DFT results

GGA-PBEsol gives WHf2S6 (P-31m) a volume per atom of 19.8 Å^3/atom.
r2SCAN+rVV10 predicts that GeO (germanium monoxide) (Pca21) has an energy above the convex hull of 170 meV/atom, a cohesive energy (E_coh) of 4.71 eV per atom and a crystallographic density D_x of 4.67 g/cc.
LDA gives C9H6FNO3Te (P-1) a formation enthalpy of -0.21 eV per atom.
r2SCAN+rVV10 predicts that Fm-3m PaN(100) on P42/nmc HfO2(001) has a shortest interatomic distance across the interface of 2.28 Å and an interfacial dipole of -0.69 eV.
r2SCAN+D3(BJ)-ATM gives Ca6AgAuIn4 (I4/mmm) a mean density of states in a window of roughly ±0.4 eV centred on E_F of 0.488 states/eV per atom and a mixing energy relative to Ca3AgIn2 and Ca3AuIn2 in the P4/mmm structure of 0.554 meV/atom.
r2SCAN+SOC gives CB electrons in C16H16I2O14Zn2 (C2) (remark: The electrons are so heavy that they may hop rather than move in bands, which the calculation assumes) a S at carrier concentration 1e+18 cm⁻³ and T = 300 K of -717 uV/K, a S at carrier concentration 1e+19 cm⁻³ and T = 300 K of -519 uV/K, a S at carrier concentration 1e+20 cm⁻³ and T = 300 K of -318 uV/K and a S at carrier concentration 1e+21 cm⁻³ and T = 300 K of -97 uV/K.
PET-OMat-S (machine-learned potential) gives the (11-20) facet of RuNi2Cu2 (R-3m) (slab thickness = 5.1 Å) a surface energy σ of 2.13 J/m^2.
Measurements on C2N2Se (Pbca) at ambient pressure find a volume of 18.94 Å³/atom (200 K, diffraction). r2SCAN+rVV10 predicts that C2N2Se (Cmce) (pressurized to 6 GPa) has a volume per atom of 15.6 Å^3/atom.
r2SCAN+U predicts that K3CeCr2O8 (Cm) has a 300 K effective density of valence-band states N_V of 8.7e+20 cm⁻³, an energy offset ΔE to the next same-spin valence band of 0.07 eV and a magnitude of the VBM offset between spin channels of 2.18 eV.
HSE predicts that Lu6Se5 (C2/m) (biaxial ε_∥ = +0.8%, (001) plane) has a mean density of states in a window of roughly ±0.4 eV centred on E_F of 0.459 states/eV per atom.
r2SCAN+rVV10 predicts that HfZr2Se6 (P-3m1) (T = 300 K) has an a-axis phonon thermal conductivity κ_ph of 10 W m⁻¹ K⁻¹, a lattice thermal conductivity κ_l in the b direction of 10 W m⁻¹ K⁻¹ and a lattice thermal conductivity along [001] of 1.2 W m⁻¹ K⁻¹.
r2SCAN+rVV10 predicts that Nd4O4S3 (Amm2) has a crystallographic density D_x of 5.93 g/cc and a decomposition energy (negative if stable) of 10 meV/atom.